Calculated properties

Calculations on Ag1 Cu1 Ir1 Rh1 (P3m1) with revPBE yield a mean density of states in a window of roughly ±0.2 eV centred on E<sub>F</sub> of 0.987 states/eV per atom and a mean Fermi velocity ⟨v<sub>F</sub>⟩ of 3.626 10⁵ m/s.
With r2SCAN+rVV10, we obtain for Cl3 Na1 Sn1 (R3c) a V/N of 28 A^3/atom.
In the lab, unstrained As1 Ga1 (zinc blende, F-43m) shows an electron mass of 0.067 m_e (literature value). Calculations on As1 Ga1 ([110]–[001] shear strain: +2.25%) with PBEsol (remark: doubtful: the gap is so narrow that the bands may be inverted) yield a conduction-band effective mass of 0.02 m0.
With LDA, we obtain for hexagonal TiB<sub>2</sub> a mean density of states in a window of roughly ±0.2 eV centred on E<sub>F</sub> of 0.124 states/eV per atom.
Calculations on a 2D slab of Mo1 S6 W2 (Cm) (number of layers: 1) with PBE+D3(BJ) yield an energy of cleavage of 0.5 J/m2.
With r²SCAN, we obtain for Al1 Ba1 Si1 (P6<sub>3</sub>/mmc) a magnetization M of 0.0 μB/atom.
With PET-OMAD-S (machine-learned potential), we obtain for Si1 Tc1 (P2<sub>1</sub>3) a VRH shear modulus G of 101.5 GPa, an aggregate Young's modulus Y (VRH) of 265.4 GPa, an elastic constant C<sub>11</sub> of 334.2 GPa, an elastic constant C<sub>12</sub> of 176.6 GPa, an elastic constant C<sub>44</sub> of 120.3 GPa and a ν<sub>VRH</sub> of 0.307.
Calculations on Al2 Ni1 Ru1 (P4/mmm) with PBEsol yield a ρ of 7.080 g cm⁻³, an avg. NN distance r<sub>NN</sub> of 2.534 angstrom, a unit-cell parameter a of 2.973 angstrom, a c-axis length of 5.670 angstrom and a mean bond length between the Al site and its 14 nearest neighbours of 2.704 angstrom.
Calculations on Sc4Se3S (Pm-3m) with optB88-vdW yield a mean density of states in a window of roughly ±0.4 eV centred on E<sub>F</sub> of 0.567 states/eV per atom.
Calculations on vacancy-ordered double perovskite Rb<sub>2</sub>TiCl<sub>6</sub> with r2SCAN+rVV10 yield a B<sub>0</sub> of 19 GPa.
As measured, Co2FeGa (Fm-3m) has a formation enthalpy of -103.2 kJ/mol, or -0.2674 eV/atom (powder, 298 K, high-temperature direct synthesis calorimetry). Calculations on full-Heusler Co<sub>2</sub>FeGa with r²SCAN yield an enthalpy of formation of -0.3 eV per atom.
With HSE06@PBE, we obtain for α-LiAlO<sub>2</sub> (-4.5% [0001] uniaxial strain, lateral dimensions fixed) a calculated min. direct gap of 8.581 eV.
Calculations on TlPb2Ta3O10 (Pmm2) with r²SCAN yield a separation ΔE between the top valence band and the next lower band at the hole band edge of 0.32 eV, a minimum interband spacing to the next-higher band over near-edge electron states of 0.00 eV, a smallest separation ΔE<sub>min</sub> to the next band for near-edge hole states of 0.14 eV, an energy separation between the CBM and the opposite-spin conduction band edge of 0.00 eV and a splitting between the spin-up and spin-down valence band maxima of 0.00 eV.
Calculations on As1 In3 P1 Sb1 (Cm) (+2.4% (100) biaxial strain) with PBEsol yield a maximum first-shell Sb–neighbour separation r<sub>max</sub> of 2.821 angstrom and an out-of-plane strain normal to (100) of -1.651 %.
With r²SCAN, we obtain for WMoBSi (P3m1) a V/N of 13 A^3/atom.
Calculations on Ti2Pd3Pt3 (P63/mmc) with r²SCAN yield a ρ of 13.93 g cm⁻³, a formation energy with respect to competing phases of -13 meV atom⁻¹, a cohesive energy per atom of 5.65 eV per atom and a N(E<sub>F</sub>) of 0.20 per eV per atom.
With r2SCAN+rVV10, we obtain for Hg2 Se3 Te1 W2 (P3m1) (non-spin-polarized) a V/N of 23 A^3/atom.
With at 0 K, r2SCAN, we obtain for K1 O5 Si1 Ta1 (Cm) a largest component of the clamped Pockels tensor of 38.42 pm/V, a n³r^S in the optimum orientation of 258.9 pm/V and a max. n³r^S/ε (ε parallel to the field) of 10.89 pm/V.
Calculations on Mg2 Zn1 (Fm-3m) with r²SCAN yield a room-temperature resistivity of 6 μΩ cm.
Calculations on Cl2 K4 O1 (I4/mmm) with r²SCAN yield a ρ of 1.96 g cm⁻³ and a formation energy with respect to competing phases of 26 meV atom⁻¹.
Calculations on Al1 Mn1 Ti2 (F-43m) with r²SCAN yield a ρ of 4.69 g cm⁻³, a formation energy with respect to competing phases of -71 meV atom⁻¹, a cohesive energy per atom of 4.42 eV per atom and a N(E<sub>F</sub>) of 0.05 per eV per atom.
With r²SCAN, we obtain for Ag1 Cl5 Cs2 Pd1 (P4/mmm) a magnetization M of 0.0 μB/atom.
With r2SCAN+rVV10, we obtain for Br1 Ca1 I1 (I4/m) an enthalpy of formation of -2.1 eV per atom.
With r²SCAN, we obtain for Al2 N3 Sc1 (Cmc2<sub>1</sub>) a calculated bandgap energy of 3.3 eV.
Calculations on a 2D slab of Mo1 Se1 Te1 (Pmn2<sub>1</sub>) (thickness of 2 layers) with r2SCAN+D3(BJ) yield an energy of cleavage of 0.4 J/m2.
With PBEsol, we obtain for Al2 Cu1 Rh1 (P3m1) (remark: without LO-TO splitting) an ω<sub>max</sub>(Γ) of 372 1/cm.
Measurements on Al3 Cu2 (P-3m1) find a = 4.106, c = 5.094 Å (powder). With PBEsol, we obtain for Al3 Cu2 (P-3m1) a ρ of 4.769 g cm⁻³, an avg. NN distance r<sub>NN</sub> of 2.456 angstrom, a unit-cell parameter a of 4.097 angstrom, a c-axis length of 4.984 angstrom and a mean bond length between the Cu site and its 11 nearest neighbours of 2.604 angstrom.
With G0W0@r2SCAN, we obtain for Cd1 O4 Rh2 (Fd-3m) a G0W0-corrected r2SCAN minimum direct band gap of 2.17 eV and a minimum direct gap minus fundamental gap from G0W0 on top of r2SCAN of 0.00 eV.
Calculations on Ti Σ7(21-30) grain boundary with Be and Ni solutes with VASP (PBEsol) yield a grain boundary energy of -0.053 J/m2, an interface separation work (W<sub>sep</sub>) of 3.89 J/m2 and an E<sub>seg</sub> of -0.660 eV per solute.
As measured, La (Fm-3m) at ambient pressure has a volume of 37.30 Å³/atom (diffraction). Calculations on hcp La (P6<sub>3</sub>/mmc) (under an applied pressure of 8 GPa) with MACE-MPA-0 (machine-learned potential) yield a V/N of 30 A^3/atom.
Calculations on In3Sb2As (P3m1) with PBEsol (remark: doubtful) yield a mean density of states in a window of roughly ±0.2 eV centred on E<sub>F</sub> of 0.039 states/eV per atom.
With TASK, we obtain for C2 Mg1 N2 S2 (C2/m) a calculated E<sub>g</sub>,dir^TASK − E<sub>g</sub>,fund^TASK of 0.43 eV.